Calculated properties

| crystal | space group | case | theory | remark | result | expt. |
|---|---|---|---|---|---|---|
| C8H6BrIN2O3 | P-1, triclinic | - | r2SCAN+rVV10 | - | mean Bader basin volume (C) 9.3 Å³; mean Bader basin volume (H) 5.9 Å³; mean Bader basin volume (O) 16.4 Å³; mean Bader basin volume (N) 10.4 Å³; mean Bader basin volume (I) 41.5 Å³; mean Bader basin volume (Br) 34.8 Å³ | - |
| SnCoBa | P4/nmm, tetragonal | - | r2SCAN+rVV10 | - | plasma frequency 2.36 eV; rms Fermi velocity 2.97 ×10⁵ m/s; resistivity times mean free path 27.9 ×10⁻¹⁶ Ω m²; lowest plasma frequency 1.11 eV; highest plasma frequency 2.79 eV; resistivity times mean free path along best axis 20.3 ×10⁻¹⁶ Ω m² | - |
| BiZnCa2Sb | Cmc21, orthorhombic | - | r2SCAN and r2SCAN+rVV10 | - | highest polar longitudinal frequency 245 cm-1 | - |
| Zn4AuCu3 | P4/mmm, tetragonal | constrained to the Pt3AuZn4 lattice | MS-B86bl | - | density of states within about 0.2 eV of the Fermi level 0.274 states/eV per atom | - |
| AlGaZn2Y4 | R-3m, rhombohedral | - | r2SCAN meta-GGA | - | field gradient Vzz (Zn) -0.02 ×10²¹ V/m²; field gradient Vzz (Ga) 0.06 ×10²¹ V/m²; field gradient's asymmetry (Ga) 0.00; quadrupole coupling size (Ga) 0.245 MHz; highest NQR line (Ga) 0.122 MHz; field gradient Vzz (Al) -0.04 ×10²¹ V/m² | - |
| paracostibite (cobalt sulfoantimonide) | - | conduction electrons | r2SCAN + SOC | The undoped crystal's own electrons and holes change the coefficient by 10 μV/K or more up to 10¹⁸ per cm³ at 600 K and up to 10²⁰ at 900 K, and the second set's often at heavier doping and lower temperature too. Those values hang on the gap, and on giving electrons and holes the same relaxation time. r2SCAN usually makes a gap too narrow. HSE06 gives these bands a gap of 1.32 eV | highest power factor over relaxation time (with a coefficient of at least 100 microvolt per K, 300 K) 14 ×10¹⁰ W/(m K² s) | - |
| α-tungsten silicide | - | - | r2SCAN meta-GGA | without LO-TO splitting | top optical phonon 457 cm⁻¹ | WSi2 (I4/mmm): highest zone-centre phonon 450 cm⁻¹ (film, Raman scattering) |
| MoV12Si3 | Pmmm, orthorhombic | - | r2SCAN meta-GGA | metallic, and in good metals electrons carry most of the heat | bulk over shear modulus 2.31; longitudinal sound speed 7.20 km/s; transverse sound speed 3.77 km/s; mean sound speed 4.22 km/s; Debye temperature 533 K; minimum lattice thermal conductivity 1.5 W/(m K) | - |
| Ca2ScTaO6 | P21/c | - | r2SCAN meta-GGA | - | quadrupole coupling size (Sc) 3.37 MHz; highest NQR line (Sc) 0.661 MHz; field gradient Vzz (Ta) 4.44 ×10²¹ V/m²; field gradient's asymmetry (Ta) 0.98; quadrupole coupling size (Ta) 340 MHz; highest NQR line (Ta) 65.4 MHz | - |
| CsLiI2 | P4/nmm | +3% uniaxial strain along [001], other dimensions held | r2SCAN meta-GGA | - | static permittivity 8.5 | - |
| Li4CrOsO6 | C2 | - | r2SCAN meta-GGA | - | slowest magnon speed 5.0 km/s | - |
| rock-salt vanadium(III) nitride | Fm-3m, cubic | - | revPBE+D3 | - | longitudinal speed of sound 9.47 km/s; transverse speed of sound 5.21 km/s; Debye temperature 840 K | Debye temperature 420 K (B1, calorimetric, computed per mole of metal atoms, not per mole of all atoms, low-temperature specific heat) |
| boron nitride | P-6m2, hexagonal | - | r2SCAN+rVV10 | - | electron mass (in the ab plane) 0.52 m_e; electron mass (along c) 4.3 m_e | - |
| TcNb3 | P4/mmm, tetragonal | - | r2SCAN meta-GGA | - | energy of formation -0.22 eV per atom | - |
| InTi3Se6 | P-3m1 | - | r2SCAN+rVV10 | - | unscreened plasma energy of free electrons 2.51 eV; least unscreened plasma energy over polarisations 0.62 eV; lowest plasmon 7.00 eV; sunlight absorbed by an opaque piece 58 %; daylight through a 10 nm film 48 %; width of hyperbolic range 0.00 eV | - |
| C10H10F2O6 | P-1, triclinic | - | r2SCAN+rVV10 | - | mean Bader charge (C) 0.70 e; mean Bader charge (H) 0.13 e; mean Bader charge (O) -1.16 e; mean Bader charge (F) -0.67 e | - |
| AuSb2S2 | P21/m, monoclinic | - | r2SCAN+rVV10 | metallic, and in good metals electrons carry most of the heat | bulk over shear modulus 2.32; longitudinal sound speed 2.25 km/s; transverse sound speed 1.18 km/s; mean sound speed 1.32 km/s; Debye temperature 132 K; minimum lattice thermal conductivity 0.29 W/(m K) | - |
| Si11.3Ti2.3Te19.7O66.7 glass | - | - | r2SCAN+rVV10 | a learned potential made the glass | harmonic heat capacity (500 K) 0.535 J/(g K); harmonic heat capacity (600 K) 0.558 J/(g K) | - |
| ZnHgMg2SeTe3 | Cm, monoclinic | - | r2SCAN meta-GGA | - | hole mass (harmonic mean over directions) 0.246 m_e; highest zone-centre vibration of the computed cell 289.7 cm⁻¹; energy of mixing from Mg3ZnSeTe3 and Hg3ZnSeTe3 in the Cm structure 18.48 meV/atom | - |
| PbBe3S4 | P-43m, cubic | - | DFT (PBEsol) | doubtful: the cell is unstable against strain in DFT | elastic constant C11 95.32 GPa; elastic constant C12 57.94 GPa; elastic constant C44 -23.59 GPa | - |
| Be2MgBr6 | C2/c, monoclinic | - | r2SCAN+rVV10 | - | mean electron mass 0.39 electron masses | - |
| VSnAgO5 | C2/c, monoclinic | - | r2SCAN meta-GGA | - | energy above hull 33 meV/atom; cohesive energy 4.95 eV/atom; density 5.50 g/cm³; formation energy with spin-orbit coupling -1.822 eV/atom | - |
| trigonal dichromium trisulfide | - | - | r2SCAN meta-GGA | - | mean phonon frequency (Cr) 227 cm-1; mean phonon frequency (S) 275 cm-1 | - |
| Ni15Mn2Ca2 | R-3m, rhombohedral | - | r2SCAN meta-GGA | - | largest atomic moment 3.73 μB; magnetisation 0.79 T; size of the spin polarisation at Fermi level 67 %; lead of parallel spins over the best other order 18 meV per magnetic atom | - |
| wurtzstannite copper cadmium germanium sulfide | - | - | HLE17 | - | hole mass (harmonic mean over directions) 0.716 m_e | - |
| InIr2Ti2 | P4/mbm, tetragonal | - | r2SCAN meta-GGA | - | states at the Fermi level 0.68 per eV per atom | - |
| UVO5 | Pbcm | - | r2SCAN+U | - | rms displacement at 298 K (U, a) 0.054 Å; rms displacement at 298 K (U, b) 0.059 Å; rms displacement at 298 K (U, c) 0.061 Å; rms displacement at 298 K (V, a) 0.083 Å; rms displacement at 298 K (V, b) 0.060 Å; rms displacement at 298 K (V, c) 0.077 Å | - |
| Cu2GeSTe2 | Cm, monoclinic | - | HSE06 hybrid DFT | - | calculated band gap 0.00 eV | - |
| V3PdAg | I4mm | - | r2SCAN + SOC | - | magnetic anisotropy constant 0.091 MJ/m³; magnetic anisotropy energy 0.021 meV per magnetic atom | - |
| ScAgBaSe3 | P21/m, monoclinic | barium on the silver site | HSE06 hybrid DFT | - | transition level above valence band (+1/0) 1.39 eV; transition level below conduction band (+1/0) 0.03 eV | - |
| Pu2UCs3S6 | C2/m, monoclinic | - | r2SCAN+rVV10 | - | nearest neighbours (U–S) 2.80 Å; nearest neighbours (Pu–S) 2.83 Å; nearest neighbours (Cs–S) 3.48 Å | - |
| BaPd(SO4)2 | C2/m | Pd vacancy | r2SCAN with HSE06 band edges | further charges may be stable | transition level above valence band (-1/-2) 2.71 eV; transition level below conduction band (-1/-2) 0.62 eV | - |